DFT results

ZnCu2SiTe2S2 (C2) was studied in r²SCAN, where its electron-phonon coupling strength calculated with r2SCAN at a hole concentration of 0.1 per atom equals 0.26, its r2SCAN logarithmically averaged phonon energy ħω_log at a doping of 0.1 holes per atom equals 13.3 meV, its r2SCAN-based critical temperature for superconductivity in anisotropic theory under p-type doping of 0.1 holes per atom equals 0.0 K and its r2SCAN superconducting transition temperature at a doping of 0.1 holes per atom equals 0.0 K. Within LAK, Co2B (I4/mcm) is found to have a cell length a of 5.012 Å and a c of 4.305 Å. Measurements on it find a = 5.016, c = 4.221 Å (C16 type). Within r2SCAN+rVV10 and r2SCAN, Ba2MgAs2 (barium magnesium arsenide) (Cmc2_1) (remark: signs depend on the cell's orientation) is found to have a piezoelectric tensor component e15 of -0.04 C/m2, a piezoelectric tensor component e24 of -0.35 C/m2, a piezoelectric tensor component e31 of 0.03 C/m2, a piezoelectric tensor component e32 of -0.33 C/m2 and a piezoelectric tensor component e33 of 0.40 C/m2. M-type yttrium tantalate was studied in r²SCAN, where its shear modulus G equals 77 GPa and its E-modulus equals 200 GPa. As measured, YTaO4 (P2/c) has a Young's modulus of 182 GPa (film, nanoindentation). Within r²SCAN, In3BO3 (P6_3/m) is found to have a computed bandgap of 0.0 eV. the Nb-Zn compound Nb6Zn7 (R-3m) was studied in r²SCAN, where its ρ(300 K) equals 49 uOhm cm. Within r2SCAN+D3(BJ), TaNb3Se2 (tantalum niobium selenide) (P4mm) (+1.5% biaxial strain in the (001) plane) is found to have a near-Fermi-level density of states (DOS, window half-width ≈ 0.2 eV) of 0.543 states/eV per atom, a strain-induced change in total energy of 9.113 meV per atom and an average in-plane stress (tensile positive) of 5.145 GPa. Within r²SCAN, the La-Mg-Cu compound LaMg2Cu (Cmcm) is found to have an enthalpy of formation of -0.2 eV/atom. Within HSE06, CaSb2S3O (Cm) is found to have a lowest ω_opt(Γ) (< 0 if imaginary) of -104.5 cm-1. Ta2MoS6 (tantalum molybdenum sulfide) (Cm) was studied in r2SCAN+rVV10, where its DOS at EF with SOC equals 0.46 per eV per atom. Within r²SCAN, CdCr2SeS3 (Imm2) is found to have a main component Vzz of the EFG tensor at Se of 4.47 ×10²¹ V/m² and an electric field gradient asymmetry η at the selenium nucleus of 0.10. Within r²SCAN, MgCu2SiTe4 (I-42m) is found to have a highest principal lattice thermal conductivity (LTC) at room temperature from an r2SCAN phonon BTE calculation of 6.41 W/m·K. Within OFR2, B1 chromium nitride is found to have a bulk modulus B of 270 GPa. In the lab, it shows a bulk modulus of 257 GPa (powder, 300 K, synchrotron X-ray diffraction in a large-volume press). KBaYBr6 (potassium barium yttrium bromide) (P-31c) was studied in r2SCAN+rVV10, where its occupied Br 4p band center relative to the valence band maximum equals -1.11 eV. the Li-Ca-Sn compound LiCaSn (P-6m2) was studied in r²SCAN, where its cell volume per atom equals 25 Å^3/atom. Within PBEsol, Al2B2N2SbAs (Cm) (on the lattice of Ga2B2N2SbAs) is found to have a near-Fermi-level density of states (DOS, window half-width ≈ 0.2 eV) of 0.051 states/eV per atom. Within r²SCAN, K4P2S6·4H2O (P2_1/c) is found to have an electron m* (∥ b) of 0.57 m_e, a mn* at 19° to the bc-plane normal of 0.60 m_e and a conduction-band effective mass at 19° from the c axis of 3.1 m_e. NbSbTe (P4/nmm) was studied in LDA, where its near-Fermi-level density of states (DOS, window half-width ≈ 0.2 eV) equals 1.045 states/eV per atom. powellite (calcium molybdate) was studied in r²SCAN, where its average Bader volume per Ca atom equals 11.6 Å^3, its average Bader volume per Mo atom equals 9.7 Å^3 and its average Bader volume per O atom equals 14.1 Å^3. Mn3N (manganese nitride) (P-6m2) was studied in PBEsol (remark: the magnetic order is undecided), where its maximum on-site magnetic moment equals 0.91 Bohr magnetons, its saturation magnetization equals 0.00 T, its unsigned degree of spin polarisation at EF equals 0.00 % and its E(lowest non-FM order) − E(FM) equals -2 meV per magnetic atom. Within r2SCAN with HSE06 band edges, a substitutional lithium impurity at the cadmium site (LiCd) in Cd2K3SbO6 (C2/m) (remark: further charges may be stable) is found to have a zero-phonon line for electron capture in charge state 0 of 2.33 eV, a Franck–Condon shift for electron capture at charge 0 of 1.06 eV, a mean phonon energy ħω for electron capture at q = 0 of 51 meV, a lower bound on the Huang–Rhys factor S for electron capture in charge state 0 of 20.7, a classical barrier height Eb for radiationless electron capture at defect charge 0 of 0.39 eV and an emission peak energy for radiative electron capture in charge state 0 of 1.28 eV. MgNiO3 (magnesium nickel oxide) (P-31c) was studied in r2SCAN+rVV10, where its crystallographic density Dx equals 4.71 g/cm3, its energy relative to competing phases equals 41 meV per atom and its cohesive energy of the solid equals 4.81 eV/atom. Within r²SCAN, InHf4C2Te (P-6m2) is found to have a Hf-5d N(EF) per eV per Hf atom of 0.24, an In-5s N(EF) per eV per In atom of 0.022, an In-5p N(EF) per eV per In atom of 0.087, a C-2p N(EF) per eV per C atom of 0.024, a Te-5s N(EF) per eV per Te atom of 0.001 and a Te-5p N(EF) per eV per Te atom of 0.089. Within r2SCAN+rVV10, WMoS4 (P-3m1) (at 300 K) is found to have a cubic-to-harmonic force ratio in percent at classical thermal displacements of 12, a four-phonon scattering as a percentage of all scattering of heat-carrying phonons of 4 and a percentage contribution of tunneling to thermal conductivity of 0.00. Ni2ThB2C (I4/mmm) was studied in r²SCAN, where its superconducting gap Δ equals 1.2 meV, its relative width of the superconducting gap distribution equals 110 %, its superconducting London penetration depth equals 50 nm, its superconducting coherence length equals 48 nm, its Sommerfeld constant γ including the electron-phonon factor (1 + λ) equals 13 mJ/(K² mol of formula units) and its D(EF) including both spins equals 0.54 per eV per atom. Within r²SCAN, a (1 0 -1) slab of NaGe6As6 (C2/m) (top layer As (out of GeAs), then As, Na, Ge, Ge, Ge (out of GeAs) and As) is found to have a work function of 3.6 eV. Within r²SCAN, MnCoNi4 (Pmm2) (at 10 GPa) is found to have a lowest ω_opt(Γ) (< 0 if imaginary) of 104.6 cm-1. Li3Sc3USe8 (lithium scandium uranium selenide) (R-3m) was studied in r²SCAN, where its cell volume per atom equals 23 Å^3/atom. SrCaSn (Pnma) was studied in optB86b-vdW, where its magnetization M equals 0.0 μ_B/atom. the Hf-Zr-Fe-Ru compound HfZrFeRu (F-43m) was studied in r²SCAN, where its occupation n_4d per Ru atom equals 7.4 and its ruthenium 4d band centre (filled states only, Fermi level at zero) equals -2.76 eV. Within optB88-vdW, Sr4GeTeI2 (P2/m) is found to have a cell volume per atom of 39 Å^3/atom. Within r²SCAN, La3IrZn (Fmmm) is found to have an average Bader volume per La atom of 25.4 Å^3, an average Bader volume per Ir atom of 29.4 Å^3 and an average Bader volume per Zn atom of 28.3 Å^3.